Be2SnGeAs4 (I-4), at 600 K; r2SCAN meta-GGA; cubic anharmonicity of the forces at classical thermal amplitudes as a percentage of the harmonic term 22; 100 × τ_4ph⁻¹/τ_total⁻¹ for heat-carrying modes 12; tunnelling contribution as a percentage of thermal conductivity 1
interface of InP0.625As0.375 with InAs grown on GaSb(001); HSE06 + SOC; conduction-band edge of InAs above that of InP0.625As0.375 -0.290 eV; valence-band edge of InP0.625As0.375 above that of InAs -0.132 eV; calculated Eg(InAs0.375P0.625) 0.684 eV; calculated Eg(InAs) 0.263 eV
Ti2Au4Ni2B (I4/mmm, No. 139); rMS-RPBEl; electronic density of states near the Fermi level (within about 0.2 eV) 0.932 states/eV per atom; spin polarisation of the electronic states near the Fermi level 17.47 %; largest atomic spin magnetic moment 1.089 Bohr magnetons
K2V2S5 (C2/c, No. 15), u: 7.0, double counting: following, bands: r2scan, kelvin: 600; r2SCAN+DMFT at 600 K with U = 7 eV, paramagnetic; charge gap of the paramagnetic DMFT solution 0.0 eV; maximum single-axis long-lived local moment of the paramagnetic phase from DMFT 0.85 Bohr magnetons; maximum DMFT instantaneous local moment √⟨m_z²⟩ 1.84 Bohr magnetons
RbNaHg4 (P6/mmm, No. 191); r2SCAN meta-GGA; ε″ (interband, 0.5 eV) 1.8; ε″ (interband, 0.75 eV) 1.1; ε″ (interband, 1 eV) 0.87; ε″ (interband, 1.25 eV) 6.1; ε″ (interband, 1.5 eV) 17; ε″ (interband, 2 eV) 11
Sr3Au4In4 (Immm, No. 71); r2SCAN meta-GGA; ε″ (interband, 3 eV) 11; ε″ (interband, 5 eV) 4.6
P4S6 (P2_1/m, No. 11); r2SCAN+rVV10; G-modulus 7.2 GPa; E 18.1 GPa; Poisson's ratio (μ) 0.26; mass density 2.23 g/cm³; bulk modulus under hydrostatic loading 12.2 GPa; universal anisotropic index 0.92
SrAu2Ga (R-3m, No. 166); DFT-LDA; electronic density of states near the Fermi level (within about 0.2 eV) 0.435 states/eV per atom; mean carrier speed at the Fermi energy 8.229 10⁵ m/s
CaRuCuSi2 (I-4m2, No. 119); PET-MAD-S 1.6 (machine-learned potential) (remark: without LO-TO splitting); top zone-centre optical mode 360 cm⁻¹
C14H19NO (P21); r2SCAN meta-GGA; r²SCAN bandgap excluding SOC 3.98 eV
Sc5Rh2PdIn2 (P4/mbm, No. 127); r2SCAN meta-GGA; electronic density of states at the Fermi level N(EF) 0.64 per eV per atom
CaAuP (P6_3/mmc, No. 194); r2SCAN meta-GGA; volume per atom 20.8 Å³ per atom [experimental value: volume 20.47 Å³/atom (diffraction)]